Computed values

formula  space group  case  method  calculated E$_{gap}$ [eV]  experiment
trigonal Rb$_{3}$Gd(PO$_{4}$)$_{2}$  No. 164  -  HSE06  6.42  -
orthorhombic Cs$_{2}$SrPbF$_{6}$  No. 63  ISPIN = 1  HSE06  4.74  -
monoclinic YIn$_{4}$  No. 11  -  TM  0.00  -
rhombohedral AgInTeSe  No. 160  -  r2SCAN+rVV10  0.00  -
rhombohedral Ag$_{2}$SnCl$_{6}$  No. 148  -  DD-PBE0  4.00  -
monoclinic Li$_{2}$Mn$_{3}$GeO$_{8}$  No. 12  -  HSE06  2.13  -
orthorhombic HfSnSe$_{3}$  No. 62  -  HSE06  1.33  -
CaMg2N2  P-3m1  -2.25% uniaxial strain along [0001], other dimensions held  HSE06  3.43  unstrained CaMg2N2 (trigonal P-3m1): band gap 3.2 eV (powder, 300 K, diffuse reflectance)